Computed values

At the DFT (r2SCAN) level, fergusonite NbYO$_4$ shows a net magnetic moment μ of 0.00 μB/atom.

According to r2SCAN+rVV10, Al$_3$AgAs$_2$Te$_2$ (space group P$\bar{4}$m2) has a net magnetic moment μ of 0.00 μB/atom.

At the hybrid DFT (HSE06) level, Cu$_2$ZnMnAs$_2$O$_8$ (space group C2/m) shows a net magnetic moment μ of 0.00 μB/atom.

At the DFT (r2SCAN) level, Pt$_3$Co (space group C2/m) (spins parallel) shows a net magnetic moment μ of 0.80 μB/atom. As measured, Co0.25Pt0.75 (Pm-3m) has a saturation moment per atom of 0.7 μB.